DFT results

crystal, symmetry, case, method, remark, result, lab value
cubic Ba2RuH6, Fm-3m, -, r2SCAN meta-GGA, -, vib. entropy (50 K) 21.6 J/(mol K); vib. entropy (100 K) 57.6 J/(mol K); vib. entropy (200 K) 108.0 J/(mol K); vib. entropy (298 K) 148.5 J/(mol K); vib. entropy (600 K) 247.5 J/(mol K); vib. entropy (1000 K) 342.0 J/(mol K), -
rhombohedral calcium orthotellurate (Ca3TeO6), R-3, -, r2SCAN meta-GGA, -, isochoric heat capacity CV at T = 50 K 19 J/(mol K); isochoric heat capacity CV at T = 100 K 71 J/(mol K); isochoric heat capacity CV at T = 200 K 151 J/(mol K); isochoric heat capacity CV at T = 298 K 192 J/(mol K); isochoric heat capacity CV at T = 600 K 232 J/(mol K); isochoric heat capacity CV at T = 1000 K 243 J/(mol K), -
Zr2Ti2C3, C2/m, -, PBEsol+DMFT, -, electronic specific heat coefficient Cel/T 7.329 mJ/(mol K²), -
orthorhombic Ca2Au2Hg3, Cmmm, -, r2SCAN meta-GGA, -, convex hull distance ΔE_hull 12 meV atom⁻¹; atomisation energy per atom 2.34 eV/atom; electronic DOS g(EF) 0.35 per eV per atom; band-structure Sommerfeld coefficient γ_band 5.74 mJ/(mol K²); calculated density 10.5 g/cc; heat of formation with spin-orbit effects included -0.588 eV/atom, -
orthorhombic CeNiScSe3, Cmcm, -, r2SCAN meta-GGA, -, convex hull distance ΔE_hull 88 meV atom⁻¹; atomisation energy per atom 5.05 eV/atom; electronic DOS g(EF) 0.03 per eV per atom; band-structure Sommerfeld coefficient γ_band 0.42 mJ/(mol K²); calculated density 6.34 g/cc, -
barium hexafluoronickelate(IV) (BaNiF6), -, "thin film exposing the (11-20) face, thickness of about 11 Å, with substitution of the outermost F by Cl", PBEsol+DMFT, -, electronic specific heat coefficient Cel/T 48.104 mJ/(mol K²), -
Cs3Rb2(O2)4, C2/m, -, r2SCAN+rVV10, -, convex hull distance ΔE_hull 45 meV atom⁻¹; atomisation energy per atom 3.09 eV/atom; electronic DOS g(EF) 0.57 per eV per atom; band-structure Sommerfeld coefficient γ_band 17.4 mJ/(mol K²); calculated density 3.79 g/cc, -
Ca5Si2N6, C2/m, -, "r2SCAN, harmonic", -, "upper-to-lower edge frequency ratio of the lowest phonon band gap (r2SCAN, 1 if no gap) 1.02; r2SCAN zero-point vibrational energy 72.4 meV atom⁻¹; phonon entropy at 298 K calculated with r2SCAN 235 J/(mol K)", -
tetragonal ordered MgSn0.5Ge0.5P2, I-4, -, r2SCAN meta-GGA, -, isochoric heat capacity CV at T = 50 K 19.2 J/(mol K); isochoric heat capacity CV at T = 100 K 44.4 J/(mol K); isochoric heat capacity CV at T = 200 K 76.0 J/(mol K); isochoric heat capacity CV at T = 298 K 87.6 J/(mol K); isochoric heat capacity CV at T = 600 K 96.4 J/(mol K); isochoric heat capacity CV at T = 1000 K 98.4 J/(mol K), -
hexagonal Ba2AgZnSn2, P-6m2, -, r2SCAN meta-GGA, -, convex hull distance ΔE_hull 24 meV atom⁻¹; atomisation energy per atom 3.07 eV/atom; electronic DOS g(EF) 0.39 per eV per atom; band-structure Sommerfeld coefficient γ_band 5.52 mJ/(mol K²); calculated density 5.84 g/cc; heat of formation with spin-orbit effects included -0.588 eV/atom, -
monoclinic Gd4B4O11F2, C2/c, -, r2SCAN meta-GGA, -, isochoric heat capacity CV at T = 50 K 57 J/(mol K); isochoric heat capacity CV at T = 100 K 145 J/(mol K); isochoric heat capacity CV at T = 200 K 269 J/(mol K); isochoric heat capacity CV at T = 298 K 344 J/(mol K); isochoric heat capacity CV at T = 600 K 454 J/(mol K); isochoric heat capacity CV at T = 1000 K 494 J/(mol K), -
hexagonal Ni2SnSb, P-6m2, (11-20) plane strained biaxially by +0.75%, PBEsol+DMFT, -, electronic specific heat coefficient Cel/T 6.272 mJ/(mol K²), -
tetragonal MnGaGe, P4/nmm, -, r2SCAN meta-GGA, -, convex hull distance ΔE_hull 41 meV atom⁻¹; atomisation energy per atom 3.43 eV/atom; electronic DOS g(EF) 0.43 per eV per atom; band-structure Sommerfeld coefficient γ_band 3.06 mJ/(mol K²); calculated density 6.75 g/cc, -
cubic RbPt4Sn12, Im-3, temperature: 300, "PET-MAD, anharmonic (SCPH), at 300 K, on a structure that the potential relaxed and DFT didn't", -, "SCPH atomic volume at 300 K using a machine learning interatomic potential 25.52 Å3/atom; S_vib (300 K, SCPH, MLIP) 745 J/(mol K)", -
Cu2MnGaTe4, I-42m, -, r2SCAN+rVV10, -, isochoric heat capacity CV at T = 50 K 83.2 J/(mol K); isochoric heat capacity CV at T = 100 K 146.4 J/(mol K); isochoric heat capacity CV at T = 200 K 183.2 J/(mol K); isochoric heat capacity CV at T = 298 K 192.0 J/(mol K); isochoric heat capacity CV at T = 600 K 197.6 J/(mol K); isochoric heat capacity CV at T = 1000 K 199.2 J/(mol K), -
orthorhombic BaSr2TiO5, Immm, -, r2SCAN meta-GGA, -, vib. entropy (50 K) 18.0 J/(mol K); vib. entropy (100 K) 63.0 J/(mol K); vib. entropy (200 K) 151.2 J/(mol K); vib. entropy (298 K) 221.4 J/(mol K); vib. entropy (600 K) 364.5 J/(mol K); vib. entropy (1000 K) 475.2 J/(mol K), -
hexagonal ZrPdGa, P63/mmc, -, PBEsol+DMFT, -, electronic specific heat coefficient Cel/T 3.774 mJ/(mol K²), -
tetragonal CaPdCuGe2, I-4m2, -, r2SCAN meta-GGA, -, convex hull distance ΔE_hull 13 meV atom⁻¹; atomisation energy per atom 4.13 eV/atom; electronic DOS g(EF) 0.43 per eV per atom; band-structure Sommerfeld coefficient γ_band 5.05 mJ/(mol K²); calculated density 6.53 g/cc, -
monoclinic Sc2Ir2Ga3Ge, Cm, -, r2SCAN meta-GGA, -, convex hull distance ΔE_hull 44 meV atom⁻¹; atomisation energy per atom 5.13 eV/atom; electronic DOS g(EF) 0.48 per eV per atom; band-structure Sommerfeld coefficient γ_band 9.04 mJ/(mol K²); calculated density 9.42 g/cc; heat of formation with spin-orbit effects included -0.789 eV/atom, -
NiVO4, C2/m, +1.5% uniaxial strain along [010], PBEsol+DMFT, -, electronic specific heat coefficient Cel/T 17.400 mJ/(mol K²), -
cubic Pd6SnPb, Fm-3m, -, PET-OMAD-S (machine-learned potential), -, orientation-averaged linear thermal expansion coefficient αL(300 K) 14.24 ppm/°C; thermodynamic Grüneisen parameter γth at 300 K 2.630; isobaric heat capacity Cp at T = 300 K 199.84 J/(mol K); entropy (298.15 K) 317.92 J/(mol K), -
rhombohedral IrCo3Si4, R3, -, r2SCAN meta-GGA, -, wavenumber of the lowest-lying optical phonon at the Brillouin zone centre (negative if imaginary) 148.1 cm^-1; orientation-averaged linear thermal expansion coefficient αL(300 K) 8.565 ppm/°C; in-plane (⊥ c) coefficient of linear thermal expansion at 300 K 8.674 ppm/°C; linear thermal expansivity along c at 300 K 8.348 ppm/°C; thermodynamic Grüneisen parameter γth at 300 K 2.038; isobaric heat capacity Cp at T = 300 K 174.48 J/(mol K), -
LaGe, Cmcm, -, r2SCAN meta-GGA, -, convex hull distance ΔE_hull 11 meV atom⁻¹; atomisation energy per atom 4.84 eV/atom; electronic DOS g(EF) 0.55 per eV per atom; band-structure Sommerfeld coefficient γ_band 2.60 mJ/(mol K²); calculated density 6.50 g/cc, "LaGe (Pnma): Sommerfeld coefficient 5 mJ/(mol K²) (from the heat capacity, on a single crystal)"
Hf4Ti2Ga3C3, C2/c, -, r2SCAN meta-GGA, -, convex hull distance ΔE_hull 20 meV atom⁻¹; atomisation energy per atom 6.36 eV/atom; electronic DOS g(EF) 0.31 per eV per atom; band-structure Sommerfeld coefficient γ_band 8.8 mJ/(mol K²); calculated density 9.56 g/cc; heat of formation with spin-orbit effects included -0.844 eV/atom, -
BaAu4Al8Si, I4/mmm, -, r2SCAN meta-GGA, -, convex hull distance ΔE_hull 0.0 meV atom⁻¹; atomisation energy per atom 4.03 eV/atom; electronic DOS g(EF) 0.24 per eV per atom; band-structure Sommerfeld coefficient γ_band 8.0 mJ/(mol K²); calculated density 7.18 g/cc; heat of formation with spin-orbit effects included -0.556 eV/atom, -
monoclinic La3Rh2Al4, C2/m, -, r2SCAN meta-GGA, -, convex hull distance ΔE_hull 79 meV atom⁻¹; atomisation energy per atom 4.80 eV/atom; electronic DOS g(EF) 0.67 per eV per atom; band-structure Sommerfeld coefficient γ_band 14.22 mJ/(mol K²); calculated density 5.89 g/cc, -
orthorhombic HoIrGe, Pnma, -, r2SCAN meta-GGA, 4f levels left out, convex hull distance ΔE_hull 0.0 meV atom⁻¹; electronic DOS g(EF) 0.31 per eV per atom; band-structure Sommerfeld coefficient γ_band 2.19 mJ/(mol K²); calculated density 12.96 g/cc; heat of formation with spin-orbit effects included -1.045 eV/atom, -
CoRh2Te4, -, "thin film exposing the (001) face, thickness t ≈ 12 Å (ordered-cell indices)", PBEsol+DMFT, -, electronic specific heat coefficient Cel/T 15.876 mJ/(mol K²), -
Ta3Ru, Fm-3m, -, PET-OMAD-S (machine-learned potential), -, wavenumber of the lowest-lying optical phonon at the Brillouin zone centre (negative if imaginary) 146.8 cm^-1; orientation-averaged linear thermal expansion coefficient αL(300 K) 6.672 ppm/°C; thermodynamic Grüneisen parameter γth at 300 K 1.832; isobaric heat capacity Cp at T = 300 K 96.52 J/(mol K); entropy (298.15 K) 139.68 J/(mol K), -
CuCoZnGa, F-43m, -, PBEsol+DMFT, -, electronic specific heat coefficient Cel/T 10.368 mJ/(mol K²), -
Nb2VS4Te2, P3m1, -, PBEsol+DMFT, -, electronic specific heat coefficient Cel/T 41.562 mJ/(mol K²), -
2H-niobium diselenide, -, -, "r2SCAN+DMFT at 600 K with a fixed double counting, paramagnetic", -, gap in the paramagnetic DMFT spectral function 0.0 eV; DFT+DMFT mass enhancement factor 1.21; γ per formula unit (DMFT) 8.4 mJ/(mol K²); largest DMFT instantaneous on-site magnetic moment (z component) 1.68 μ_B; maximum single-axis long-lived local moment of the paramagnetic phase from DMFT 0.30 μ_B, "band gap 0 eV (2H, a metal, no gap), Sommerfeld coefficient 18.51 mJ/(mol K²) (2H)"